Computed values

[r2SCAN+rVV10] amorphous As50Sb12Sn8Te30 (remark: a learned potential made the glass; this method failed its lab check; its conductivities tend to be low): Allen-Feldman thermal conductivity at 600 K = 0.154 W/(m K)
[r2SCAN] CsGa2H8Na [R-3] (remark: without LO-TO splitting): top zone-centre optical mode = 1873 cm-1
[PBEsol] I5In2Tl3 [C2/m], (100)-oriented surface, 14.0 Å film (remark: doubtful: the cells may differ in a second way, such as a distortion that only some of them made, so their differences needn't come from the stated change): surface energy γ = 0.12 J m⁻²
[r2SCAN] Ge2Ir2Sr [I4/mmm]: reflectivity at 450 nm = 41 %, reflectivity at 550 nm = 40 %, reflectivity at 633 nm = 44 %, reflectivity at 650 nm = 46 %
[PET-OMat-S (machine-learned potential)] BaTa2O6 [P-31m]: lowest zone-center optical phonon frequency (negative if imaginary) = 30.39 cm-1, lattice thermal conductivity at 300 K, averaged over x, y and z = 3.186 W/(m K), phonon thermal conductivity perpendicular to the c-axis at 300 K = 3.884 W/(m K), lattice thermal conductivity parallel to c (300 K) = 1.790 W/(m K), κ_l,avg (300 K, no isotope scattering) = 3.189 W/(m K)
[r2SCAN] Fe13Tc3 [Amm2]: shear modulus G = 79 GPa, E-modulus = 209 GPa
[r2SCAN] Al3Pt2 [P-3m1], (10-10)-oriented surface, top layer a half layer of Al, then PtAl: Δz of surface Al (positive away from the slab center) = -0.07 Å
[r2SCAN] wurtzite ZnO [P63mc], Al on Zn's site next to In on Zn's site: relative energy of the most stable configuration found at 4.56 Å separation (q = +2, closest pair set to zero) = -0.14 eV
[r2SCAN+rVV10] film of Bi (01-12) (R-3m) on PbS (100) (Fm-3m) (remark: this method failed a lab check: work of separation): W_sep = 0.48 J m⁻²
[r2SCAN] Ag2SnZn2 [P4/mbm]: plasma frequency ω_p = 7.33 eV, RMS Fermi velocity = 11.0 ×10⁵ m/s, ρ·λ = 10.7 ×10⁻¹⁶ Ω m², ħω_p,min = 7.26 eV, maximum plasma frequency = 7.37 eV, product of resistivity and electron mean free path along the most favourable axis = 10.6 ×10⁻¹⁶ Ω m²
[PBEsol] NNbTa [P21/m]: enthalpy of formation = -0.98 eV atom⁻¹
[r2SCAN+U] MnSeO4·H2O [C2/c]: average Bader volume of Mn = 10.1 Å3, average Bader volume of H = 1.7 Å3, average Bader volume of Se = 8.2 Å3, average Bader volume of O = 16.4 Å3
[PBEsol] Sr2FeAgO6 [R-3] (remark: doubtful: the cell is unstable against strain in DFT): elastic tensor component C11 = 28.77 GPa, elastic tensor component C12 = 297.6 GPa, elastic tensor component C13 = 97.74 GPa, elastic tensor component C33 = 214.6 GPa, elastic tensor component C44 = -146.0 GPa
[r2SCAN+rVV10] ordered Hg0.5Zn0.5Se [I-42d]: Pugh's ratio B/G = 3.00, longitudinal wave velocity = 3.55 km/s, v_t = 1.70 km/s, average sound speed v_avg = 1.92 km/s, Debye temp. = 194 K, minimum lattice thermal conductivity = 0.45 W/(m K)
[r2SCAN+SOC] GeSe3Sn2Te [P1]: D(E) averaged from about 0.4 eV below to about 0.4 eV above E_F = 0.337 states/eV per atom
[r2SCAN] InMg5Pd4 [P4/mmm]: compression modulus = 81 GPa
[r2SCAN] CdAl4As4S [R3m], neutral Cd vacancy, Cd-rich: formation enthalpy = 2.88 eV
[HSE06] mullite-type Bi2Ga4O9: theoretical minimum direct energy gap = 4.39 eV, ρ_calc = 7.10 g/cm3, E_hull (compound itself excluded from the hull) = -22 meV/atom; vs measured: band gap 2.75 eV (powder)
[G₀W₀@PBEsol] CoMn2Ni [Fm-3m]: τ_e at 2 eV (G₀W₀, PBEsol starting point) = 4.2 fs, hot-electron inelastic scattering length at 2 eV by G0W0 starting from PBEsol = 1.5 nm, hot-electron inelastic scattering length at 5 eV by G0W0 starting from PBEsol = 0.9 nm, hole lifetime at 2 eV (G0W0 on PBEsol) = 4.4 fs, hole inelastic mean free path at 2 eV (G0W0 on top of PBEsol) = 0.8 nm, majority/minority spin ratio of the hot-electron mean free path at 2 eV from one-shot GW on top of PBEsol = 13.9
[r2SCAN] GeTi5 [P21/m]: ρ_calc = 5.25 g/cm3, E_hull (compound itself excluded from the hull) = 61 meV/atom, E_coh per atom = 4.82 eV atom⁻¹, DOS(E_F) = 0.63 per eV per atom
[HSE06] NaPSe4Zn [I-4]: theoretical band gap = 2.94 eV
[r2SCAN+rVV10 with HSE06 band edges] Al2As4Sr3 [C2/c], H at an interstitial site (H_i): ε(+1/-1) − E_v = 0.35 eV, E_c − ε(+1/-1) = 1.42 eV
[r2SCAN] Al2Au3Pd4 [C2/m]: atomic volume = 15.6 Å³/atom
[r2SCAN+U] CuCr2O4H [P-6m2]: distance to the convex hull = 8 meV/atom, ρ_calc = 4.97 g/cm3
[r2SCAN] O2Pb2SeSr [P21/m]: hole effective mass along the b axis = 0.69 m_0, hole effective mass at 7° from [101] = 1.3 m_0, hole effective mass at 7° from [10−1] = 1.9 m_0
[r2SCAN+rVV10] PSbV [I4/mmm]: magnetic moment = 0.00 μB/atom
[r2SCAN+rVV10] ZrWO5 [P-1]: atomic volume = 12.1 Å³/atom
[HSE06] cristobalite-type BO4P [I-4], interstitial O (O_i): ε(+1/0) − E_v = 1.53 eV, E_c − ε(+1/0) = 7.98 eV, ε(0/-1) − E_v = 4.97 eV, E_c − ε(0/-1) = 4.55 eV, ε(-1/-2) − E_v = 6.11 eV, E_c − ε(-1/-2) = 3.40 eV
[PBEsol] VWZn [P3m1], +2% biaxial strain in the (11-20) plane: D(E) averaged from about 0.2 eV below to about 0.2 eV above E_F = 0.825 states/eV per atom, mean Fermi velocity ⟨v_F⟩ = 2.914 10⁵ m/s, strain energy = 12.75 meV/atom, mean in-plane stress (negative in compression) = 6.757 GPa
[PET-OMat-S (machine-learned potential)] InNiPt2 [P4/mmm]: compression modulus = 177 GPa
[r2SCAN+U] Tl2ZnFeF6 [Immm]: average Bader volume of Tl = 24.4 Å3, average Bader volume of Zn = 8.5 Å3, average Bader volume of Fe = 9.4 Å3, average Bader volume of F = 12.8 Å3
[r2SCAN+U] CoGa3Na3O8 [R-3m]: energy separation between the spin-up and spin-down valence band maxima = 0.15 eV, energy of the other spin channel's band edge above the conduction band minimum = 0.27 eV